Simulation summary

| Compound | Symmetry | Case | Method | Remark | Result | observed |
|---|---|---|---|---|---|---|
| Nb2CS MAX phase | P63/mmc | - | r²SCAN | - | niobium 4d occupation number per atom 4.1; centroid of the occupied Nb 4d PDOS (EF = 0) -4.13 eV; carbon 2p occupation number per atom 3.2; centroid of the occupied C 2p PDOS (EF = 0) -4.98 eV; sulfur 3p occupation number per atom 4.6; centroid of the occupied S 3p PDOS (EF = 0) -5.69 eV | - |
| strontium hafnium oxide | Cmcm | - | HSE | - | calculated width of the largest electronic gap close to EF 5.528 eV; calculated gap between the highest occupied and lowest unoccupied levels 5.528 eV | SrHfO3 (cubic perovskite, Pm-3m): band gap 6.1 eV |
| MnCrB2 | Amm2 | - | PET-OMat-S (machine-learned potential) | - | minimum optical phonon frequency ω_min at the Γ point (imaginary modes negative) 269.9 cm⁻¹ | - |
| zinc-blende manganese monotelluride | - | - | HSE06+D3 | - | highest magnetic moment on any atom 4.45 Bohr magnetons; spontaneous magnetization 0.00 T; energetic preference for ferromagnetism over the lowest-lying alternative ordering -76 meV per magnetic atom | MnTe (NiAs type, P63/mmc): ordered moment 5 μB (for Mn) |
| La(CN2)F | Cmcm | - | HSE | - | calculated minimum direct band gap 3.97 eV; calculated band gap including spin-orbit coupling 3.97 eV; D_calc 4.96 g/cm3; ΔE vs. competing phases -5 meV/atom | - |
| chalcopyrite ZnSiSb2 | - | temperature: 300 | r2SCAN+rVV10 | - | κph ∥ c (300 K, BTE, r2SCAN) 20.63 W/mK | - |
| Eu(BF4)2 | C2/m | - | HSE | - | calculated minimum direct band gap 4.77 eV | - |
| Ta5Ge | P-3 | - | r²SCAN | - | magnetic moment per atom 0.0 μB/atom | - |
| C14H12O8S4 | P-1 | - | r2SCAN+rVV10 | - | B/G 1.89; longitudinal wave velocity 3.62 km/s; shear sound velocity 2.02 km/s; mean acoustic wave velocity 2.25 km/s; TD 302 K; minimum lattice thermal conductivity κ_min 0.87 W/mK | - |
| B19 MoIr | Pmma | - | r²SCAN | - | SC gap 0.33 meV; relative spread of the superconducting gap 90 %; London length λL 35 nm; ξ 270 nm; renormalized Sommerfeld coefficient γ0(1 + λep) 4.7 mJ/(K² mol of formula units); total DOS at the Fermi level (both spins) 0.65 per eV per atom | - |
| TiWPd2Si2 | P2_1/m | - | PET-OMat-S (machine-learned potential) | - | average volume per atom 15 Å^3/atom | - |
| NiPtSi2 | P4mm | - | r²SCAN | - | Fermi-level density of states 0.24 per eV per atom | - |
| Ba2Sn3O8 | C2/m | vacant O site, 8j site at (0.09, 0.22, 0.89), most favorable growth conditions for the defect | r2SCAN with HSE06 band edges | further charges may be stable | defect formation energy at the valence band maximum (q = +2) -3.37 eV; defect formation energy at the valence band maximum (q = +1) -1.00 eV; defect formation energy at the valence band maximum (q = 0) 1.32 eV | - |
| CaC6 | R-3m | - | r²SCAN | - | plasma frequency 6.1 eV; root-mean-square Fermi velocity 0.86 ×10⁶ m/s; total DOS at the Fermi level (both spins) 0.20 per eV per atom; dimensionless electron–phonon coupling (EPC) strength λ 0.85; transport electron-phonon coupling constant 0.89; energy below which phonons contribute 50% of the transport coupling constant λtr 26 meV | electron–phonon coupling constant 0.71 (by McMillan's formula, McMillan formula) |
| CsNaHg2Br6 | R-3 | - | r2SCAN+rVV10 | - | electron effective mass mn* (density of states) 0.58 m0; effective conduction band density of states (300 K) 1.1e+19 cm⁻³; energy distance from the lowest conduction band to the next 0.59 eV; hole effective mass 3.8 m0; DOS effective mass m*_DOS (holes) 9.3 m0; effective density of states for holes at T = 300 K 7.1e+20 cm⁻³ | - |
| FeNi6Ag | P4/mmm | - | r²SCAN | - | magnetic moment per atom 0.9 μB/atom | - |
| chalcopyrite zinc germanium diarsenide | - | - | DFT-LDA | - | bulk elastic modulus 70 GPa | - |
| P21 HfZrO4(10-2) on I41/amd Mo2N(101), which rearranged | - | - | r2SCAN+rVV10 | an idealized interface; this method failed its lab check | reciprocal of the relaxed-ion interface capacitance per unit area 0.0 m²/F; interface contribution to EOT (relaxed ions) 0.0 Å | - |
| MgZnCdHgSe4 | I-4 | - | MACE-MPA-0 (machine-learned potential) | without LO-TO splitting | highest phonon wavenumber at q = 0 (without LO–TO splitting) 249 cm⁻¹ | - |
| NiAs-type zirconium monotelluride | - | - | PET-OMat-S (machine-learned potential) | - | average volume per atom 24 Å^3/atom | volume 22.49 Å³/atom (diffraction) |
| Na6InF12 | R-3 | - | r²SCAN | - | formation enthalpy -2.5 eV atom⁻¹ | - |
| Ca2AgIn | Fm-3m | - | r²SCAN | - | formation enthalpy -0.4 eV atom⁻¹ | - |
| Zn2SiSe4 | I-42m | mobile electrons | r2SCAN+SOC | - | peak relaxation-time-normalized power factor at 300 K 4.8 ×10¹⁰ W/(m K² s); peak relaxation-time-normalized power factor at 600 K 19 ×10¹⁰ W/(m K² s); peak relaxation-time-normalized power factor at 900 K 41 ×10¹⁰ W/(m K² s) | - |
| Sr4CaO5 | R-3m | - | PBE0, of the electrons alone, at long wavelengths | - | Δn 0.000; RI 1.833 | - |